DFT results

formula & space group & system & method & mean atomic volume [A^3/atom] & experiment \\
\hline
HfRhNiCu & Pmmm, No. 47 & (001)-plane biaxial strain: +1.6% & GAM & 14.6 & - \\
RhHf & Pm3̄m, No. 221 & - & LDA & 16.4 & volume 16.80 Å³/atom (diffraction) \\
B3 BeTe & - & - & r2SCAN+rVV10 & 22.5 & - \\
Sr2Zn2Al & Immm & - & PET-MAD-S 1.6 (machine-learned potential) & 26.4 & - \\